First-principles data

La-Rh-Zn-Ga compound La₂RhZn₃Ga₄ [P4̄m2]
functional: r2SCAN
mean atoms-in-molecules (AIM) charge on La: 1.50 e
mean atoms-in-molecules (AIM) charge on Rh: -0.97 e
mean atoms-in-molecules (AIM) charge on Zn: -0.30 e
mean atoms-in-molecules (AIM) charge on Ga: -0.28 e

FrKH₂ (francium potassium hydride) [R3̄m]
functional: r2SCAN+rVV10 shifted to the HSE06 gap
n⊥c (λ = 589 nm): 1.80
RI at 589 nm (along c): 1.81

CuAl2-type NiTa₂, +1.5% (001) biaxial strain
functional: r2SCAN
mean density of states in a window of roughly ±0.2 eV centred on EF: 0.870 states/eV per atom
ΔE vs. the undeformed cell: 9.597 meV/atom
direction-averaged in-plane stress σip (positive for tension): 6.478 GPa

LiBa₂NbO₆ (lithium barium niobium oxide) [Fm3̄m]
functional: SOGGA
Voigt–Reuss–Hill shear modulus: 32.49 GPa
VRH-averaged elastic modulus E: 86.89 GPa
elastic stiffness constant C11: 125.8 GPa
elastic stiffness constant C12: 70.38 GPa
elastic stiffness constant C44: 36.13 GPa
Hill-averaged Poisson ratio: 0.337

Ba4SrCo2N4 [P21/c]
functional: r2SCAN
theoretical density: 5.12 g/cc
formation energy ΔEcp relative to the most competing phases: 14 meV/atom
energy of cohesion: 4.10 eV/atom

Ca₂Pt₄P₃ (calcium platinum phosphide) [I4̄m2]
functional: r2SCAN
density of electronic states at εF: 0.58 per eV per atom

CsGaCrF₆ (cesium gallium chromium fluoride) [Imma]
functional: r2SCAN+U
nearest-neighbour bond length d(Ga–F): 1.87 angstrom
nearest-neighbour bond length d(Cr–F): 1.97 angstrom
nearest-neighbour bond length d(Cs–F): 3.11 angstrom

CuMg₂F₆ (copper magnesium fluoride) [Cmce]
functional: r2SCAN+U
ΔE_hull: 85 meV/atom
theoretical density: 3.93 g/cc

Ag₃AuSe₂ (silver gold selenide) [I4₁32], V_{Ag} center
functional: r2SCAN with HSE06 band edges
acceptor ionization energy (-/0): 0.04 eV
(-/0) CTL below the CBM: 0.85 eV

Sr₆FeIr₂O₁₂ (strontium iron iridium oxide) [C2/m], (100) face, terminated by a half layer of Fe, with Sr beneath
functional: r2SCAN
half the trace of the surface stress tensor (tensile positive): 0.2 N/m

CaMg₂Bi₂(0001)/GaAs(110) stack, fit 3
functional: r2SCAN+rVV10
work of interfacial separation: 0.749 J/m²
shortest interatomic distance across the interface: 2.55 angstrom
interfacial dipole shift: -1.28 eV

Mg5Cu [P4/mmm]
functional: r2SCAN
Cu 3d contribution to N(EF) in states per eV per Cu atom: 0.055

SbOF3 [P42/mnm]
functional: r2SCAN+rVV10 shifted to the HSE06 gap
direct-transition absorption onset at α = 1 × 10⁴ cm⁻¹: 4.45 eV
calculated E_onset − Eg: 0.30 eV
direct-transition absorption onset at α = 10 × 10⁴ cm⁻¹: 6.03 eV
α at 589 nm (direct transitions only): 0.00 per μm
ideal solar cell efficiency for a 0.5 μm thick absorber with direct absorption only: 0.0 %

Mo-Mn-Ga compound MoMn₄Ga [F4̄3m]
functional: r2SCAN
density of electronic states at εF: 0.93 per eV per atom

Cu2Au4Ge [Cmmm]
functional: r2SCAN
Im ε_inter at ħω = 0.5 eV: 82
Im ε_inter at ħω = 0.75 eV: 70
Im ε_inter at ħω = 1 eV: 45
Im ε_inter at ħω = 1.25 eV: 27
Im ε_inter at ħω = 1.5 eV: 23
Im ε_inter at ħω = 2 eV: 16

C₆H₄BCl₃N₂Se [C2/m]
functional: r2SCAN+rVV10
splitting of the top two valence bands: 0.49 eV

GdCo2Si2 [I4/mmm]
functional: r2SCAN
nearest-neighbour bond length d(Co–Si): 2.26 angstrom
nearest-neighbour bond length d(Gd–Si): 3.02 angstrom

MgCl₂·H₂O [Pnma]
functional: r2SCAN+rVV10
electric field gradient Vzz at Mg: -1.18 ×10²¹ V/m²
EFG asymmetry parameter η at the Mg site: 0.27
magnitude of CQ(Mg): 5.69 MHz
highest Mg NQR frequency: 1.68 MHz
electric field gradient Vzz at O: -15.7 ×10²¹ V/m²
EFG asymmetry parameter η at the O site: 0.66

Zr₆PdTe₂ (zirconium palladium telluride) [P6̄2m]
functional: r2SCAN
calculated SOC-corrected band gap: 0.00 eV

ordered W₀.₅Mo₀.₅CuAl₄ [P312], neutral Mo_{Cu} center (next to 9 Al and 3 W), vs. pure elements, 36 atoms/cell
functional: PET-OMAD-S (machine-learned potential)
E_f: -0.93 eV

MgSe(100)/CaMg₂As₂(0001) interface
functional: r2SCAN+rVV10 with HSE06 band edges
VBM of MgSe relative to CaMg₂As₂: -1.21 eV
CBM of MgSe relative to CaMg₂As₂: -0.52 eV

Sc₂InS (scandium indium sulfide) [P6₃/mmc]
functional: HSE06
mean density of states in a window of roughly ±0.4 eV centred on EF: 0.406 states/eV per atom

F₂Fe₂OS₂Sr₂ [I4/mmm]
functional: r2SCAN
mean density of states in a window of roughly ±0.4 eV centred on EF: 0.265 states/eV per atom
spin polarisation of the electronic states near the Fermi level: -56.50 %
largest atomic spin magnetic moment: 3.509 Bohr magnetons
experimental value: ordered moment = 3.3 μB (for Fe, 12 K, neutron powder diffraction)

AsBaMnO₆ [P312]
functional: r2SCAN+U
electric field gradient Vzz at Ba: -17.6 ×10²¹ V/m²
EFG asymmetry parameter η at the Ba site: 0.00
magnitude of CQ(Ba): 100 MHz
highest Ba NQR frequency: 50.2 MHz
electric field gradient Vzz at Mn: -1.84 ×10²¹ V/m²
EFG asymmetry parameter η at the Mn site: 0.00